Formula, Space group, System, Functional, Result, lab value
NaLiFe2Si4O12, C2, -, r²SCAN+U, magnitude of the Li quadrupole coupling constant 0.067 MHz; highest pure quadrupole resonance frequency of lithium 0.034 MHz, -
Co2B (dicobalt boride), I4/mcm, (101) facet, r2SCAN, electron work function 4.41 eV, -
Na2Cu(OH)4 (sodium tetrahydroxocuprate(II)), Pna2_1, -, r2SCAN, V/N 9.0 Å³ per atom, volume 9.28 Å³/atom (diffraction)
C7H13NO2S2, P2_1, -, r²SCAN+rVV10, C46 -3.3 GPa, -